Crystal, Space group, Case, Method, Remark, Result, lab value
F-43m YNiSb(110) on Fm-3m HfO2(110), -, -, r2SCAN+rVV10, -, work of separation 1.95 J/m²; shortest distance across 2.05 Å; interface dipole 1.27 eV, -
Ni0.25Fe0.75Ta2O6, #136, random mixed crystal, r2SCAN+U, -, mixing energy 0.5 meV/atom; interaction parameter 0.022 eV per shared site; density 8.22 g/cm³; volume above Vegard's law 0.0 %, -
I4/mmm Sr2TiO4(001) on Pm-3m SrTiO3(100), -, -, r2SCAN+rVV10 with HSE06 band edges, -, valence offset (film less substrate) -0.526 eV; conduction offset (film less substrate) -0.327 eV, -
Y4GaAlO, Cmcm, -, r2SCAN meta-GGA, -, daylight through a 10 nm film 35 %; width of hyperbolic range 0.00 eV; mean interband ε2 from 800 to 2500 nm 32, -
Pr5Si2O17Se3F, #2, -, r2SCAN meta-GGA, 4f levels left out, energy above hull 0.0 meV/atom; density 5.43 g/cm³, -
2H-GaSb, -, -, HSE06 hybrid DFT, -, theoretical least direct gap 0.74 eV; theoretical band gap with spin-orbit coupling 0.48 eV; theoretical least direct gap with spin-orbit coupling 0.48 eV, "GaSb (P63mc): band gap 0.84 eV (nanostructure, monochromated valence EELS onset)"
MoCa2SrO6, #14, -, r2SCAN meta-GGA, -, electron mass (at 10° from a) 1.1 m_e; electron mass (along b) 1.3 m_e; electron mass (at 10° from the normal to the ab plane) 2.3 m_e, -
TlCuZrSe3, Cmcm, -, r2SCAN meta-GGA, -, energy above hull 0.0 meV/atom; cohesive energy 4.24 eV/atom; density 6.84 g/cm³; formation energy with spin-orbit coupling -1.004 eV/atom, -
CdMgSi2P4, #82, -, r2SCAN meta-GGA, -, largest longitudinal e 0.18 C/m²; largest longitudinal d 1.7 pC/N; largest shear d 3.3 pC/N; size of hydrostatic d 0.0 pC/N; largest longitudinal g 17.3 mV m/N; largest thickness coupling k2 0.2 %, -
SbAsS3, #62, p-type transport, r2SCAN + SOC, -, Seebeck coefficient at 900 K (doping 1e+18 per cm³) 748 μV/K; Seebeck coefficient at 900 K (doping 1e+19 per cm³) 553 μV/K; Seebeck coefficient at 900 K (doping 1e+20 per cm³) 356 μV/K; Seebeck coefficient at 900 K (doping 1e+21 per cm³) 166 μV/K, -
BaGa2SiS6, P1, temperature: 300, HSE06 hybrid DFT, -, lattice thermal conductivity in its best direction at 300 K by the Boltzmann equation in HSE06 0.89 W/(m K); mean lattice thermal conductivity with one isotope of each element at 300 K by the Boltzmann equation in HSE06 0.85 W/(m K); share of the heat-carrying phonons' scattering that is by four-phonon collisions at 300 K by the Boltzmann equation in HSE06 14.3 %; free path beyond which half of the heat is carried at 300 K by the Boltzmann equation in HSE06 13.9 nm; lattice thermal conductivity along a at 300 K by the Boltzmann equation in HSE06 0.77 W/(m K); lattice thermal conductivity along b at 300 K by the Boltzmann equation in HSE06 0.84 W/(m K), -
TaMoFe, P4/nmm, -, r2SCAN meta-GGA, -, theoretical band gap 0.0 eV, -
Np3YK4S8, #166, -, r2SCAN+rVV10, -, hole mass (in the ab plane) 0.98 m_e; hole mass (along c) 18 m_e, -
molybdenum disulfide (0001) (R3m) covered by lead sulfide (111) (Fm-3m), -, -, r2SCAN+rVV10, -, work of separation 0.259 J/m²; shortest distance across 3.27 Å; interface dipole -0.591 eV, -
TiMgLa2O6, #14, interstitial H atom, HSE06 hybrid DFT, further charges may be stable, transition level above valence band (+1/-1) 4.15 eV; transition level below conduction band (+1/-1) 0.79 eV, -
RbSbS2, #2, -, r2SCAN+rVV10, -, "electrons per atom (filled shells, Rb 4p) 6.0; band centre from the valence band top (filled shells, Rb 4p) -10.16 eV; electrons per atom (filled shells, Sb 5s) 1.8; band centre from the valence band top (filled shells, Sb 5s) -8.16 eV; electrons per atom (filled shells, Sb 5p) 2.5; electrons per atom (filled shells, S 3p) 4.8", -
Eu6SbO12, R-3, -, HSE06 hybrid DFT, -, theoretical gap of one spin 5.83 eV, -
"a-La–Hf–O (26.4 at.% La, 11.3 at.% Hf and 62.3 at.% O)", -, -, r2SCAN+rVV10, a learned potential made the glass, harmonic heat capacity (100 K) 0.154 J/(g K); harmonic heat capacity (150 K) 0.216 J/(g K); harmonic heat capacity (200 K) 0.260 J/(g K); harmonic heat capacity (250 K) 0.289 J/(g K); harmonic heat capacity (300 K) 0.309 J/(g K); harmonic heat capacity (400 K) 0.333 J/(g K), -
Pd2Pt2Co, #107, at the lattice parameters of CoPt2Ni2, r2SCAN meta-GGA, doubtful, lowest optical phonon at the zone centre (negative if imaginary) 100.1 cm⁻¹, -
BaTa2O6, C2/m, -, GGA-PBEsol, -, volume 15 Å³ per atom, -
WVTa, #107, -, r2SCAN meta-GGA, -, volume 16 Å³ per atom, -
Zr32C31, #221, -, r2SCAN meta-GGA, -, theoretical band gap 0.0 eV, -
Mg2Ca2GeSi, #99, N-for-Ge substitution, r2SCAN with HSE06 band edges, -, transition level above valence band (+1/0) 0.36 eV; transition level below conduction band (+1/0) 0.14 eV, -
Ti2W3Si2C7, #160, at 1.5 GPa, r2SCAN meta-GGA, -, lattice constant a 3.190 Å; lattice constant c 57.89 Å; density 7.688 g/cm³; mean distance to the nearest neighbour 1.963 Å; shortest distance from W to its first shell of neighbours 1.980 Å; longest distance from W to its first shell of neighbours 2.085 Å, -